Compound, Space group, Case, Functional, Remark, Calculated band gap [eV], experiment
Fr3Sb5O9, "P31m, No. 157", -, r2SCAN+rVV10, -, 2.88, -
C18H12N6NiS4, P-1, -, HSE06, -, 2.09, -
CuSe3O9, "Cc, No. 9", -, HSE06, -, 3.78, -
PaFeH6, "R-3m, No. 166", -, HSE06, -, 2.37, -
Mo6AlPt, "P-4m2, No. 115", 2 + 2 superlattice, v2-sregTM, -, 0.00, -
In2GaAs2Sb, "P3m1, No. 156", -0.8% uniaxial strain along [0001], HSE06, -, 0.00, -
Y3Pd2In3, "P-62m, No. 189", "-2.4% biaxial strain in the (0001) plane, other dimensions held", HSE06, -, 0.00, -
Ho2Ti2O7, "Fd-3m, No. 227", -, PBE0, 4f levels left out, 5.29, -
YCr0.5P0.5O4, "I4_122, No. 98", random alloy, HSE06, -, 2.22, -
YSc2GaN4, "Pmm2, No. 25", -, HSE06, -, 3.53, -
Eu6CrSi2S14, "P3, No. 143", -, r2SCAN, -, 0.00, -
ZrW2O8, C2/m, -, HSE06, -, 4.77, ZrW2O8 (P213): band gap 4.0 eV
NbCrPt2, "P4/mmm, No. 123", -, r2SCAN, -, 0.00, -
chalcopyrite AgGaS2, -, -, DD-r2SCANH with spin-orbit coupling, -, 2.60, band gap 2.7 eV
TlFe3Te3, "P2_1/m, No. 11", -, HSE06, -, 0.00, -
Cu2SiSe2.25S0.75, "Cc, No. 9", random alloy, HSE06, -, 1.62, -
Li4TeO5, "P-1, No. 2", -, DD-r2SCANH with spin-orbit coupling, -, 6.74, -
PbSnZnTe3, Imm2, -, HSE06, -, 0.00, -
orthorhombic CaZrO3, "Pnma, No. 62", -, HSE06, -, 5.64, -
NbNiTeSe, Pmna, -, HSE06, -, 0.00, -
LaNiRhP2, "P4/nmm, No. 129", -, HSE06, -, 0.00, -
V2MoO8, "Cmm2, No. 35", -, TASK, -, 1.45, -
Ca2Ag2F7, "C2/m, No. 12", -, HSE06, -, 0.25, -
AuIr2S4, "Fd-3m, No. 227", -, HSE06, -, 0.00, -